Calculations on Ag2 Ga1 Sc1 (space group Fm-3m) with DFT (PBEsol) yield a lowest zone-center optical phonon frequency (negative if imaginary) of 102.8 cm^-1, a mean linear thermal expansivity at 300 K of 18.48 ppm/K, a thermodynamic Grüneisen parameter γ_th at 300 K of 2.486, a Cp (300 K) of 101.08 J/(mol K) and an absolute entropy at 298.15 K of 167.96 J/(mol K). With PET-OMAD-S (machine-learned potential), we obtain for Cu1 Ge1 P2 (space group I-42d) a lowest zone-center optical phonon frequency (negative if imaginary) of 91.88 cm^-1, a mean linear thermal expansivity at 300 K of 4.576 ppm/K, a thermodynamic Grüneisen parameter γ_th at 300 K of 0.622, a Cp (300 K) of 88.72 J/(mol K) and an absolute entropy at 298.15 K of 112.48 J/(mol K). With PET-OMAD-S (machine-learned potential), we obtain for In1 K1 Te2 (space group I4/mcm) a lowest zone-center optical phonon frequency (negative if imaginary) of 45.97 cm^-1, a mean linear thermal expansivity at 300 K of 20.79 ppm/K, an in-plane (⊥ c) coefficient of linear thermal expansion at 300 K of 16.47 ppm/K, a linear thermal expansion coefficient parallel to the c axis at 300 K of 29.41 ppm/K, a thermodynamic Grüneisen parameter γ_th at 300 K of 0.910 and a Cp (300 K) of 99.36 J/(mol K). With PET-OMAD-S (machine-learned potential), we obtain for ordered Ge0.125Si0.875 (space group P3m1) a lowest zone-center optical phonon frequency (negative if imaginary) of 65.81 cm^-1, a mean linear thermal expansivity at 300 K of 2.645 ppm/K, an in-plane (⊥ c) coefficient of linear thermal expansion at 300 K of 6.189 ppm/K, a linear thermal expansion coefficient parallel to the c axis at 300 K of -4.444 ppm/K, a thermodynamic Grüneisen parameter γ_th at 300 K of 0.396 and a Cp (300 K) of 20.54 J/(mol K). Calculations on In1 N4 Sc1 Y2 (space group P4mm) with DFT (PBEsol) yield a lowest zone-center optical phonon frequency (negative if imaginary) of 31.17 cm^-1, a mean linear thermal expansivity at 300 K of 9.748 ppm/K, an in-plane (⊥ c) coefficient of linear thermal expansion at 300 K of 12.31 ppm/K, a linear thermal expansion coefficient parallel to the c axis at 300 K of 4.616 ppm/K, a thermodynamic Grüneisen parameter γ_th at 300 K of 1.979 and a Cp (300 K) of 167.44 J/(mol K). Calculations on InI (space group Cmcm) (at 4 GPa) with DFT (PBEsol) yield a lowest zone-center optical phonon frequency (negative if imaginary) of 29.69 cm^-1, a mean linear thermal expansivity at 300 K of 19.08 ppm/K, a thermodynamic Grüneisen parameter γ_th at 300 K of 1.779, a Cp (300 K) of 50.78 J/(mol K) and an absolute entropy at 298.15 K of 104.72 J/(mol K). Experiment gives InI (Cmcm) at ambient pressure a linear thermal expansion coefficient of 36 10⁻⁶/K (along b, 298 to 498 K, X-ray diffraction), a heat capacity of 12.394 cal/(mol K) (298 K) and a standard entropy of 130 J/(mol K) (298 K). With PET-OMAD-S (machine-learned potential), we obtain for AlB2-type VB2 (space group P6/mmm) (at 10 GPa) a lowest zone-center optical phonon frequency (negative if imaginary) of 490.3 cm^-1, a mean linear thermal expansivity at 300 K of 5.074 ppm/K, an in-plane (⊥ c) coefficient of linear thermal expansion at 300 K of 6.058 ppm/K, a linear thermal expansion coefficient parallel to the c axis at 300 K of 3.107 ppm/K, a thermodynamic Grüneisen parameter γ_th at 300 K of 1.333 and a Cp (300 K) of 44.04 J/(mol K). Experimentally, VB2 (AlB2 type, P6/mmm) at ambient pressure has a linear thermal expansion coefficient of 7.5 10⁻⁶/K. Experimentally, VB2 (P6/mmm) at ambient pressure has a linear thermal expansion coefficient of 7.6 10⁻⁶/K, a linear thermal expansion coefficient of 4.7 10⁻⁶/K (in the basal plane, 300 K, high-temperature X-ray powder diffraction) and a heat capacity of 47 J/(mol K) (298.15 K). Calculations on InAl2N3 (space group P3m1) with DFT (PBEsol) yield a lowest zone-center optical phonon frequency (negative if imaginary) of 105.2 cm^-1, a mean linear thermal expansivity at 300 K of 3.450 ppm/K, an in-plane (⊥ c) coefficient of linear thermal expansion at 300 K of 3.857 ppm/K, a linear thermal expansion coefficient parallel to the c axis at 300 K of 2.636 ppm/K, a thermodynamic Grüneisen parameter γ_th at 300 K of 0.763 and a Cp (300 K) of 102.48 J/(mol K). Calculations on L12 LuAl3 with DFT (PBEsol) yield a lowest zone-center optical phonon frequency (negative if imaginary) of 188.8 cm^-1, a mean linear thermal expansivity at 300 K of 13.31 ppm/K, a thermodynamic Grüneisen parameter γ_th at 300 K of 1.611, a Cp (300 K) of 93.60 J/(mol K) and an absolute entropy at 298.15 K of 111.12 J/(mol K). Calculations on C3 Hf2 Zr1 (space group Immm) with PET-OMAD-S (machine-learned potential) yield a lowest zone-center optical phonon frequency (negative if imaginary) of 134.4 cm^-1, a mean linear thermal expansivity at 300 K of 5.812 ppm/K, a thermodynamic Grüneisen parameter γ_th at 300 K of 1.522, a Cp (300 K) of 115.80 J/(mol K) and an absolute entropy at 298.15 K of 120.36 J/(mol K). Calculations on cadmium zirconate (CdZrO3) (space group R-3) with PET-OMAD-S (machine-learned potential) yield a lowest zone-center optical phonon frequency (negative if imaginary) of 106.4 cm^-1, a mean linear thermal expansivity at 300 K of 8.420 ppm/K, a thermodynamic Grüneisen parameter γ_th at 300 K of 1.367, a Cp (300 K) of 102.90 J/(mol K) and an absolute entropy at 298.15 K of 114.25 J/(mol K). Calculations on ZrPtSi (space group F-43m) with DFT (PBEsol) yield a lowest zone-center optical phonon frequency (negative if imaginary) of 213.5 cm^-1, a mean linear thermal expansivity at 300 K of 6.289 ppm/K, a thermodynamic Grüneisen parameter γ_th at 300 K of 1.566, a Cp (300 K) of 69.15 J/(mol K) and an absolute entropy at 298.15 K of 88.29 J/(mol K). Calculations on 3R-copper indium oxide (CuInO2) with DFT (PBEsol) yield a lowest zone-center optical phonon frequency (negative if imaginary) of 123.5 cm^-1, a mean linear thermal expansivity at 300 K of 4.175 ppm/K, an in-plane (⊥ c) coefficient of linear thermal expansion at 300 K of 4.988 ppm/K, a linear thermal expansion coefficient parallel to the c axis at 300 K of 2.550 ppm/K, a thermodynamic Grüneisen parameter γ_th at 300 K of 0.646 and a Cp (300 K) of 80.88 J/(mol K). Calculations on cubic barium difluoride (BaF2) (space group Fm-3m) with PET-OMAD-S (machine-learned potential) yield a lowest zone-center optical phonon frequency (negative if imaginary) of 174.6 cm^-1, a mean linear thermal expansivity at 300 K of 20.78 ppm/K, a thermodynamic Grüneisen parameter γ_th at 300 K of 1.917, a Cp (300 K) of 72.60 J/(mol K) and an absolute entropy at 298.15 K of 98.97 J/(mol K). In the lab, it shows a Grüneisen parameter of 1.806 (fluorite, single crystal, 298 K), a heat capacity of 71.1 J/(mol K) (300.7 K) and a standard entropy of 23.03 cal/(mol K) (298 K). Calculations on half-Heusler yttrium palladium bismuthide (YPdBi) with DFT (PBEsol) yield a lowest zone-center optical phonon frequency (negative if imaginary) of 130.7 cm^-1, a mean linear thermal expansivity at 300 K of 10.86 ppm/K, a thermodynamic Grüneisen parameter γ_th at 300 K of 1.753, a Cp (300 K) of 73.83 J/(mol K) and an absolute entropy at 298.15 K of 121.53 J/(mol K). With PET-OMAD-S (machine-learned potential), we obtain for TiHfC2 (space group P4/mmm) a lowest zone-center optical phonon frequency (negative if imaginary) of 207.8 cm^-1, a mean linear thermal expansivity at 300 K of 7.078 ppm/K, an in-plane (⊥ c) coefficient of linear thermal expansion at 300 K of 7.002 ppm/K, a linear thermal expansion coefficient parallel to the c axis at 300 K of 7.229 ppm/K, a thermodynamic Grüneisen parameter γ_th at 300 K of 1.909 and a Cp (300 K) of 75.16 J/(mol K). Calculations on ordered AlP0.5As0.5 (space group I-42d) with PET-OMAD-S (machine-learned potential) yield a lowest zone-center optical phonon frequency (negative if imaginary) of 98.66 cm^-1, a mean linear thermal expansivity at 300 K of 3.114 ppm/K, a thermodynamic Grüneisen parameter γ_th at 300 K of 0.430, a Cp (300 K) of 42.96 J/(mol K) and an absolute entropy at 298.15 K of 50.18 J/(mol K). With DFT (PBEsol), we obtain for NiCu2Hg (space group P4/mmm) a lowest zone-center optical phonon frequency (negative if imaginary) of 105.7 cm^-1, a mean linear thermal expansivity at 300 K of 15.32 ppm/K, a thermodynamic Grüneisen parameter γ_th at 300 K of 2.381, a Cp (300 K) of 99.48 J/(mol K) and an absolute entropy at 298.15 K of 147.04 J/(mol K). Calculations on NbIr3 (space group Pm-3m) with DFT (PBEsol) yield a lowest zone-center optical phonon frequency (negative if imaginary) of 140.8 cm^-1, a mean linear thermal expansivity at 300 K of 5.979 ppm/K, a thermodynamic Grüneisen parameter γ_th at 300 K of 2.281, a Cp (300 K) of 97.08 J/(mol K) and an absolute entropy at 298.15 K of 132.16 J/(mol K). With PET-OMAD-S (machine-learned potential), we obtain for Al1 As4 Ga2 In1 (space group I-42m) a lowest zone-center optical phonon frequency (negative if imaginary) of 58.18 cm^-1, a mean linear thermal expansivity at 300 K of 5.178 ppm/K, a thermodynamic Grüneisen parameter γ_th at 300 K of 0.593, a Cp (300 K) of 186.08 J/(mol K) and an absolute entropy at 298.15 K of 275.68 J/(mol K). With PET-OMAD-S (machine-learned potential), we obtain for Ga1 In2 P3 (space group P3m1) a lowest zone-center optical phonon frequency (negative if imaginary) of 49.21 cm^-1, a mean linear thermal expansivity at 300 K of 3.698 ppm/K, an in-plane (⊥ c) coefficient of linear thermal expansion at 300 K of 2.593 ppm/K, a linear thermal expansion coefficient parallel to the c axis at 300 K of 5.909 ppm/K, a thermodynamic Grüneisen parameter γ_th at 300 K of 0.482 and a Cp (300 K) of 134.94 J/(mol K). Calculations on Al3P2As (space group P3m1) with DFT (PBEsol) yield a lowest zone-center optical phonon frequency (negative if imaginary) of 74.97 cm^-1, a mean linear thermal expansivity at 300 K of 3.042 ppm/K, an in-plane (⊥ c) coefficient of linear thermal expansion at 300 K of 2.958 ppm/K, a linear thermal expansion coefficient parallel to the c axis at 300 K of 3.211 ppm/K, a thermodynamic Grüneisen parameter γ_th at 300 K of 0.451 and a Cp (300 K) of 127.02 J/(mol K). Calculations on C4 Si3 Ti1 (space group P3m1) with PET-OMAD-S (machine-learned potential) yield a lowest zone-center optical phonon frequency (negative if imaginary) of 115.8 cm^-1, a mean linear thermal expansivity at 300 K of 2.322 ppm/K, an in-plane (⊥ c) coefficient of linear thermal expansion at 300 K of 1.864 ppm/K, a linear thermal expansion coefficient parallel to the c axis at 300 K of 3.239 ppm/K, a thermodynamic Grüneisen parameter γ_th at 300 K of 0.598 and a Cp (300 K) of 120.32 J/(mol K). With DFT (PBEsol), we obtain for D022 VNi3 (space group I4/mmm) a lowest zone-center optical phonon frequency (negative if imaginary) of 214.0 cm^-1, a mean linear thermal expansivity at 300 K of 9.539 ppm/K, an in-plane (⊥ c) coefficient of linear thermal expansion at 300 K of 8.054 ppm/K, a linear thermal expansion coefficient parallel to the c axis at 300 K of 12.51 ppm/K, a thermodynamic Grüneisen parameter γ_th at 300 K of 1.923 and a Cp (300 K) of 94.60 J/(mol K).